DFT results

Within r²SCAN+U+rVV10, Cs3Fe2Br9 in P63/mmc is found to have a largest spin moment within a sphere of 3.97 μB and a best other order less best altermagnet of -16 meV per magnetic atom.
Within r²SCAN+U+rVV10, Br6Cl2Na6V in Fm-3m is found to have a largest spin moment within a sphere of 2.61 μB.
Ba4O10Ru3 in Cmce was studied in r2SCAN, where its largest spin moment within a sphere equals 1.08 μB and its best other order less best altermagnet equals -72 meV per magnetic atom. In experiments on it, the ordered moment is 1 μB (for Ru, neutron powder diffraction).
Sc4CoPd in C2/c was studied in r2SCAN, where its largest spin moment within a sphere equals 0.50 μB.
Cl2NiO6Se2Sr2 in P21/c was studied in r²SCAN+U, where its largest spin moment within a sphere equals 1.70 μB and its best other order less best altermagnet equals -2.4 meV per magnetic atom.
Within r²SCAN+U, CoO5Te2 in Pbcn is found to have a largest spin moment within a sphere of 2.64 μB and a best other order less best altermagnet of -3.8 meV per magnetic atom.
Within r²SCAN+U, MnMoO6Sr2 in I4/m is found to have a largest spin moment within a sphere of 3.36 μB. When MnMoO6Sr2 (P21/c) is measured, the ordered moment is 4.17 μB (for Mn, 1.8 K, neutron powder diffraction).
CsCuS3Sc in Cmcm was studied in r2SCAN, where its largest spin moment within a sphere equals 0.28 μB.
UMnB4 in Pbam was studied in r2SCAN, where its largest spin moment within a sphere equals 1.66 μB and its best other order less best altermagnet equals -4.7 meV per magnetic atom.
Na2U2S5 in Cmce was studied in r2SCAN, where its largest spin moment within a sphere equals 1.86 μB.
Within r2SCAN, Al2FeIr2MgTi2 in P-4m2 is found to have a largest spin moment within a sphere of 2.23 μB.
CuMnPd6 in Fm-3m was studied in r2SCAN, where its largest spin moment within a sphere equals 4.20 μB.
Within r²SCAN+rVV10, CeTe3TlZn in Cmcm is found to have a largest spin moment within a sphere of 1.05 μB and a best other order less best altermagnet of -1.3 meV per magnetic atom.
iron(III) hydrogen pyrophosphate in P21/c was studied in r²SCAN+U, where its largest spin moment within a sphere equals 4.02 μB and its best other order less best altermagnet equals -2.3 meV per magnetic atom.
Within r²SCAN+rVV10, MnNi2S6 in C2/m is found to have a largest spin moment within a sphere of 2.90 μB.